orthorhombic Pd₃Sn (space group Pmmn) by GGA-PBEsol (remark: without LO-TO splitting) → ω_max(Γ) 211 1/cm
layered LiCoO2 (space group R-3m) by GGA-PBEsol (remark: without LO-TO splitting) → ω_max(Γ) 585 1/cm [experiment: highest zone-centre phonon 595 cm⁻¹ (rhombohedral layered, Raman spectroscopy)]
monoclinic S₂SeTeZn₄ (space group Cm), +1.2% uniaxial strain along [100] by PET-OMat-S (machine-learned potential) (remark: without LO-TO splitting) → ω_max(Γ) 276 1/cm
monoclinic HgPbSn₂Te₄ (space group P2/m) by GGA-PBEsol (remark: without LO-TO splitting) → ω_max(Γ) 118 1/cm
tetragonal CdGeO₄Tl₂ (space group I4̄) by GGA-PBEsol (remark: without LO-TO splitting) → ω_max(Γ) 718 1/cm
Pb2Cu(OH)4Cl2 (space group P4mm) by r2SCAN+rVV10 (remark: without LO-TO splitting) → ω_max(Γ) 3626 1/cm [experiment: highest zone-centre phonon 3525 cm⁻¹ (Raman microprobe at 633 nm)]
Nb3Si (space group I-4) by r2SCAN meta-GGA (remark: without LO-TO splitting) → ω_max(Γ) 403 1/cm
rhombohedral AlN₅Sc₂Y₂ (space group R3m) by HSE06 hybrid DFT (remark: without LO-TO splitting) → ω_max(Γ) 686 1/cm
monoclinic Se₃SiY (space group P2₁/c) by r2SCAN meta-GGA (remark: has imaginary modes; without LO-TO splitting) → ω_max(Γ) 559 1/cm
orthorhombic CsFH₂Na₂ (space group Immm) by GGA-PBEsol (remark: without LO-TO splitting) → ω_max(Γ) 876 1/cm
orthorhombic H₂O₂Zn (space group P2₁2₁2₁) by r2SCAN meta-GGA (remark: without LO-TO splitting) → ω_max(Γ) 3381 1/cm
CsPbVO4 (space group P21/m) by r2SCAN meta-GGA (remark: without LO-TO splitting) → ω_max(Γ) 878 1/cm